Calculated properties

1. sodium tetrachloroferrate(III) (space group P2_12_12_1): r2SCAN+U+rVV10 fit to orders, Monte Carlo Néel temperature from energy mapping 12 K
2. double perovskite ScMn2SbO6, transition: Néel: r2SCAN+rVV10 fit to orders, Monte Carlo Néel temperature from energy mapping 44 K
3. RbCoO2 (space group I-42d), transition: Néel: r2SCAN+U fit to orders, Monte Carlo Néel temperature from energy mapping 667 K
4. high-temperature tetragonal NiLa2O4: r2SCAN+U fit to orders, Monte Carlo Néel temperature from energy mapping 197 K; vs measured: NiLa2O4 (phase not stated): Néel temperature 325 K
5. Mn3Li2B2O7 (space group Cc), transition: Néel: r2SCAN fit to orders, Monte Carlo Néel temperature from energy mapping 399 K
6. rubidium cobalt trichloride (space group Pm-3m): r2SCAN+U fit to orders, Monte Carlo Néel temperature from energy mapping 192 K; vs measured: RbCoCl3 (P63/mmc): Néel temperature 28 K (by Mössbauer spectroscopy)
7. VFeMnO5 (space group C2/c), transition: Néel: r2SCAN+U fit to orders, Monte Carlo Néel temperature from energy mapping 147 K
8. Fe2OF4 (space group Cc): r2SCAN+U fit to orders, Monte Carlo Néel temperature from energy mapping 350 K
9. MnNiO3 (space group P-31c), transition: Néel: r2SCAN+U fit to orders, Monte Carlo Néel temperature from energy mapping 210 K
10. OsGd2O7 (space group Cmcm), transition: Néel: r2SCAN fit to orders, Monte Carlo Néel temperature from energy mapping 4 K
11. ferrous molybdate (space group Cmmm), transition: Néel: r2SCAN+U fit to orders, Monte Carlo Néel temperature from energy mapping 236 K; vs measured: FeMoO4 (II): Néel temperature 45 K
12. bismuth manganese oxynitrate (space group P312): r2SCAN+U+rVV10 fit to orders, Monte Carlo Néel temperature from energy mapping 8 K
13. K2Co2O5 (space group C2/c), transition: Néel: r2SCAN+U fit to orders, Monte Carlo Néel temperature from energy mapping 964 K
14. CrF2 (space group I4/mcm), transition: Néel: r2SCAN+U fit to orders, Monte Carlo Néel temperature from energy mapping 309 K; vs measured: CrF2 (distorted rutile, P21/c): Néel temperature 53 K (neutron diffraction)
15. Re2Ti2SrBa3O12 (space group I-42d), transition: Néel: r2SCAN fit to orders, Monte Carlo Néel temperature from energy mapping 228 K
16. RuLi3O4 (space group I-43m), transition: Néel: r2SCAN fit to orders, Monte Carlo Néel temperature from energy mapping 12 K; vs measured: RuLi3O4 (P2/c): Néel temperature 40 K (by neutron diffraction, on a powder)
17. kieserite-type CoSO4·H2O, transition: Néel: r2SCAN+U fit to orders, Monte Carlo Néel temperature from energy mapping 17 K
18. rhombohedral lanthanum iron oxide: r2SCAN+U fit to orders, Monte Carlo Néel temperature from energy mapping 647 K; vs measured: LaFeO3 (Pnma): Néel temperature 750 K (thermomagnetic analysis)
19. Fe2Co3F15 (space group C2/c), transition: Néel: r2SCAN+U fit to orders, Monte Carlo Néel temperature from energy mapping 383 K